When Br6 Mg1 Rb1 Sc1 (space group P-31c, No. 163) is calculated with r²SCAN+rVV10, the zz component of the Br electric-field-gradient tensor in its principal axis system is -11.5 ×10²¹ V/m², the η of the EFG at Br is 0.55, the magnitude of C_Q(Br) is 86.1 MHz and the highest Br NQR frequency is 45.2 MHz.

We ran r2SCAN on La2NiIr3Si4 (space group P-4m2) and found that its N_5d(E_F) of La in states/(eV·La atom) is 0.68, its N_4f(E_F) of La in states/(eV·La atom) is 0.091, its N_3d(E_F) of Ni in states/(eV·Ni atom) is 0.60, its N_5d(E_F) of Ir in states/(eV·Ir atom) is 0.52 and its N_3p(E_F) of Si in states/(eV·Si atom) is 0.40.

We ran r²SCAN+U on Br6 Ce1 La1 (space group P-6, No. 174) and found that its E_hull is 0.0 meV atom⁻¹ and its crystal density is 4.98 g/cm³.

We ran mTASK on AlPS2TeSe (space group P1) (1 + 1 superlattice) and found that its computed VBM–CBM gap is 2.2 eV.

We ran HSE06 on Zr4PtCu (space group I422) and found that its average DOS within approximately ±0.2 eV of the Fermi level is 0.664 states/eV per atom.

We ran r2SCAN on YCuO3 (space group P63cm) and found that its N_4d(E_F) of Y in states/(eV·Y atom) is 0.007, its N_3d(E_F) of Cu in states/(eV·Cu atom) is 0.30 and its N_2p(E_F) of O in states/(eV·O atom) is 0.14.

When Al1 Cl5 Cu1 (space group C2/c, No. 15) is calculated with r²SCAN+rVV10, the E_hull is 89 meV atom⁻¹, the cohesive energy is 3.38 eV atom⁻¹ and the crystal density is 2.61 g/cm³.

When Bi4 Ni4 Ti3 (space group I-42m, No. 121) is calculated with r2SCAN, the rms vibrational amplitude of titanium along a single axis at T = 298 K is 0.073 Å, the rms vibrational amplitude of nickel along a single axis at T = 298 K is 0.076 Å and the rms vibrational amplitude of bismuth along a single axis at T = 298 K is 0.074 Å.

When a Co-on-Ni substitution (4-fold site) in Au1 Ni5 Te8 (space group I-4m2, No. 119) (1 out of 10) is calculated with r²SCAN+rVV10, the substitution energy is 0.6 eV.

We ran HSE06 on PuICl6 (space group C2/m) and found that its computed minimum vertical gap between the valence and conduction bands is 0.79 eV.

We ran r²SCAN+rVV10 on Ag1 Se3 Sr1 Y1 (space group C2/m, No. 12) and found that its zz component of the Ag electric-field-gradient tensor in its principal axis system is -4.97 ×10²¹ V/m², its η of the EFG at Ag is 0.25, its zz component of the Sr electric-field-gradient tensor in its principal axis system is 2.63 ×10²¹ V/m², its η of the EFG at Sr is 0.26, its magnitude of C_Q(Sr) is 19.4 MHz and its highest Sr NQR frequency is 3.21 MHz.

We ran GFN1-xTB (tight binding) on 1T-platinum disulphide (remark: doubtful: it relaxed to a cell whose proportions differ from the given one's by over 8%) and found that its mean atomic volume is 16 Å^3/atom. Experimentally, it has a volume of 18.26 Å³/atom (diffraction).

When CoI2·2H2O (space group P-1) is calculated with r²SCAN+U+rVV10, the separation of the two highest valence bands in the VBM spin channel is 0.51 eV.

We ran r2SCAN on B5 Cu1 Ni12 (space group Immm, No. 71) and found that its zz component of the Cu electric-field-gradient tensor in its principal axis system is -1.21 ×10²¹ V/m², its η of the EFG at Cu is 0.55, its magnitude of C_Q(Cu) is 6.46 MHz and its highest Cu NQR frequency is 3.39 MHz.

When Lu1 S4 Sb1 (space group C2/c, No. 15) is calculated with PBEsol (remark: doubtful: it relaxed to a cell whose proportions differ from the given one's by over 8%), the lowest zone-center optical phonon frequency (negative if imaginary) is 59.89 cm-1.

We ran r2SCAN on the (1 7 1) B5 O26 P6 Pt1 V1 surface (space group P2, No. 3) (remark: may be polar) and found that its surface energy is 1.0 J m-2.